Computed values

Q: What does PBE give for tetragonal KCo₂Te₂ (I4/mmm)?
A: The total magnetic moment per atom is 0.39 μB per atom.

Q: What does optB86b-vdW give for orthorhombic silicon dibromide (Pnma)?
A: The crystal density is 3.34 g/cm^3 and the E_hull (compound itself excluded from the hull) is 27 meV atom⁻¹.

Task: estimate the PET-OMAD-S (machine-learned potential) result for NaCl-type lanthanum phosphide.
Answer: ν_VRH 0.366, aggregate compressional wave velocity VP 4.153 km/s, shear sound speed (polycrystalline) 1.907 km/s and Debye temperature (elastic) 213.4 K

Task: estimate the PBE result for tetragonal TiTa₂Os₅B₂ (P4/mbm).
Answer: crystal density 17.14 g/cm^3, E_hull (compound itself excluded from the hull) -15 meV atom⁻¹, atomization energy per atom 8.10 eV atom⁻¹ and D(EF) 0.30 per eV per atom

Q: What does PBEsol+D3 give for a 2D form of rhombohedral In₂TeSe (R3m) (3-layer) (remark: doubtful)?
A: The valence band maximum below the vacuum level is 4.89 eV.

Q: What does r2SCAN give for monoclinic KCoF₄ (Cm)?
A: The crystal density is 3.50 g/cm^3, the E_hull (compound itself excluded from the hull) is 61 meV atom⁻¹ and the atomization energy per atom is 4.01 eV atom⁻¹.

Task: estimate the r2SCAN result for tetragonal AlTi₄N₅ (P4/nmm).
Answer: rms Fermi velocity 6.11 10⁵ m/s and middle plasma frequency divided by the lowest 8.6

Task: estimate the PET-OMAD-S (machine-learned potential) result for antifluorite sodium selenide.
Answer: mean atomic volume 26.0 Å^3/atom
As measured, it has a volume of 26.31 Å³/atom (diffraction).

Task: estimate the HSE06 result for Cs3CuTeS9 (Cmce).
Answer: calculated bandgap 2.36 eV

Task: estimate the PBE result for fcc elemental silver.
Answer: density of states within about 0.2 eV of the Fermi energy 0.260 states/eV per atom and mean Fermi speed 14.34 10⁵ m/s

Task: estimate the PBEsol result for tetragonal VZrTiN₃ (I4mm).
Answer: density of states within about 0.2 eV of the Fermi energy 0.550 states/eV per atom, VRH shear modulus G 157.0 GPa, Hill-averaged Young's modulus 396.5 GPa, elastic constant C11 511.3 GPa, elastic constant C12 233.8 GPa and elastic constant C13 128.1 GPa

Task: estimate the PBEsol result for tetragonal YSbTe (I4/mmm).
Answer: crystal density 6.88 g/cm^3 and D(EF) 0.19 per eV per atom

Q: What does GFN1-xTB (tight binding) give for zinc-blende BP (F-43m) (-3% biaxial strain in the (001) plane)?
A: The calculated bandgap is 1.74 eV.
When unstrained BP (adamantine, F-43m) is measured, the band gap is 2.0 eV (300 K).

Task: estimate the r2SCAN, averaged at 300 K result for trigonal Sn₂Te₃I₄ (P3̄m1).
Answer: average effective mass of holes 1.72 mₑ

Task: estimate the r2SCAN+rVV10 result for hexagonal B₂NSb (P6̄m2).
Answer: crystal density 3.631 g/cm^3, mean nearest-neighbour (NN) spacing 1.931 Å, length of lattice vector a 3.345 Å and average distance from the Sb site to its 3 nearest neighbors 1.931 Å

Q: What does r2SCAN give for trigonal MnCo₂ (P3̄m1)?
A: The crystal density is 8.08 g/cm^3, the atomization energy per atom is 4.27 eV atom⁻¹ and the D(EF) is 0.59 per eV per atom.